Simulation summary

r2SCAN run on rock-salt GaTe (Fm-3m, #225) finished: average Bader charge of Ga = 0.52 e, average Bader charge of Te = -0.52 e
r2SCAN run on NiAu5Ga4 (C2/m, #12) finished: intensity reflection coefficient at 450 nm = 60 %, intensity reflection coefficient at 550 nm = 63 %, intensity reflection coefficient at 633 nm = 67 %, intensity reflection coefficient at 650 nm = 68 %
HSE06 run on GaAl3BP5 (R3m) finished: average volume per atom = 18.7 A^3/atom
r2SCAN + SOC run on X2-Sc2SiO5, valence-band holes finished: maximum S²σ/τ at 300 K = 11 ×10¹⁰ W/(m K² s), maximum S²σ/τ at 600 K = 12 ×10¹⁰ W/(m K² s)
PET-OMAD-S (machine-learned potential) run on Zr2Ta2SiGe (Imma, #74), +1% biaxial strain parallel to (001) finished: average volume per atom = 18.3 A^3/atom
SCAN+rVV10 run on ilmenite NiTiO3 (R-3), -1.5% uniaxial strain along [0001] (remark: not the ground state) finished: maximum site-projected spin moment = 1.661 Bohr magnetons; vs measured: unstrained NiTiO3 (R-3): ordered moment = 2.25 μB (for Ni)
PBEsol run on HfTiInAl (P4mm) (remark: without LO-TO splitting) finished: top zone-centre optical mode = 316 1/cm
r2SCAN+rVV10 run on rhombohedral MgAl2Se4(0001)/rhombohedral RbTbSe2(10-14) interface finished: work of separation = 0.224 J/m^2, shortest interatomic distance across the interface = 3.54 angstrom, interface dipole Δ = 0.0251 eV
r2SCAN run on Hf4Al11Si (Pmmm) finished: intensity reflection coefficient at 450 nm = 57 %, intensity reflection coefficient at 550 nm = 59 %, intensity reflection coefficient at 633 nm = 61 %, intensity reflection coefficient at 650 nm = 61 %
HSE06+BSE run on zircon (ZrSiO4), -1% biaxial strain parallel to (110) finished: binding energy of the lowest zero-momentum exciton = 0.907 eV, lowest bright exciton energy = 5.848 eV, 589 nm refractive index with excitonic contributions included = 2.033; vs measured: unstrained ZrSiO4 (zircon, I41/amd): refractive index = 1.923 (white light)
r2SCAN run on CaIn2S4 (P4_122, #91) finished: average Bader volume of Ca = 12.9 Å3, average Bader volume of In = 17.4 Å3, average Bader volume of S = 30.4 Å3
r2SCAN run on LaYSc2 (Fm-3m, #225) finished: average Bader volume of La = 32.2 Å3, average Bader volume of Y = 24.5 Å3, average Bader volume of Sc = 31.4 Å3